Computed values

Crystal; Space group; Theory; Remark; Formation energy [eV per atom]; measured
K2SnP2; Ibam; r2SCAN+rVV10; -; -0.5; -
Sc2Pt9Ga; P4/mmm; BEEF-vdW; -; -0.8; -
AlPO4; P4/m; DFT (r2SCAN); -; -2.5; AlPO4 (hexagonal, P3121): formation enthalpy -1734 kJ/mol (298.15 K)
CaCu4Mg4Sr; P-1; PET-OMat-S (machine-learned potential); -; -0.1; -
Al2COTi4; P-3m1; DFT (r2SCAN); -; -1.2; -
CaLu2O4; Fd-3m; hybrid DFT (HSE06); -; -3.5; -
Ce2Cl3H; C2/m; r2SCAN+U; -; -2.0; -
CsS4ScSi; P2_1/m; r2SCAN+rVV10; -; -1.6; -
B8C3Sc2Ti5; P-3m1; r2SCAN+rVV10; -; -1.0; -
alpha-Br2Sr; -; DFT (r2SCAN); -; -2.4; formation enthalpy -717.6 kJ/mol (298 K)
Mg6NiPd5; Cmmm; DFT (r2SCAN); -; -0.6; -
Ag6MgSc5; Immm; DFT (r2SCAN); -; -0.3; -
Ba2AlSnP; P21/m; SG4; -; -0.7; -
CdCu2SeSnTe3; P1; DFT (PBEsol); -; -0.2; -
Au6In; C2/m; DFT (r2SCAN); -; -0.1; -
BiClO2Pb; Cmcm; DFT (r2SCAN); -; -1.4; -
BiPTe2Y4; P2/m; r2SCAN+rVV10; -; -1.6; -
HfMnN2; P3m1; SevenNet-0 (machine-learned potential); -; -1.0; -
GaLa2N3; C2/c; DFT (r2SCAN); -; -1.3; -
pyrite-type PbO2; Pa-3; vdW-DF-cx; -; -0.9; PbO2 (tetragonal, P42/mnm): formation enthalpy -277.4 kJ/mol (298 K)
AlC3Hf2Ta2; P6_3/mmc; DFT (r2SCAN); -; -0.8; -
B2Fe2Y; I4/mmm; DFT (r2SCAN); -; -0.3; -
C2HfNb3Sn2; P3m1; DFT (r2SCAN); -; -0.6; -
CsCl-type HfRh; -; DFT (PBE); -; -0.8; formation enthalpy -192 kJ/mol
CuNi6Zr2; C2/m; DFT (r2SCAN); -; -0.4; -
CNNb4; C2/m; DFT (r2SCAN); -; -0.8; -
Al4AsN3; Pmm2; rMS-RPBEl; doubtful: it includes the strain energy of another functional's geometry; -0.8; -
CoLaY3; Pm-3m; DFT (r2SCAN); -; 0.0; -
HgI4Nb; C2/m; DFT (LDA); doubtful: it relaxed to a cell whose proportions differ from the given one's by over 8%; -0.8; -
C3Nb2Zr; Immm; DFT (r2SCAN); -; -0.8; -
Na2Rh2TiO6; C2/m; DFT (r2SCAN); -; -1.9; -
CuO3Ru; R-3m; r2SCAN+U; -; -0.8; -